VHf2WC4 (Pmmm)
functional: PBEsol+DMFT
electronic specific heat coefficient Cel/T: 9.384 mJ/(mol K²)

monoclinic hafnium oxide (HfO2) (P2_1/c, #14), pressurized to 4 GPa
functional: PET-OMAD-S (machine-learned potential)
lowest optical-branch frequency at the BZ center (negative for an imaginary mode): 133.0 1/cm
mean linear expansion coefficient α at 300 K: 6.328 10⁻⁶/K
Grüneisen constant γ at 300 K: 1.152
isobaric heat capacity Cp at T = 300 K: 56.64 J/(mol K)
entropy at 298.15 K: 54.39 J/(mol K)
lab value: HfO2 (P21/c) at ambient pressure: heat capacity 60.3 J/(mol K) (298.15 K, evaluated compilation); HfO2 (monoclinic, P21/c) at ambient pressure: linear thermal expansion coefficient 6.5 10⁻⁶/K (273 to 673 K), standard entropy 59.4 J/(mol K) (298 K)